Table 1. Ionization energy of some elements
Element	IE (eV)
lutetium	5.43
hafnium	6.83
tantalum	7.55
tungsten	7.86
rhenium	7.83
osmium	8.44
iridium	8.97
platinum	8.96
gold	9.23
mercury	10.44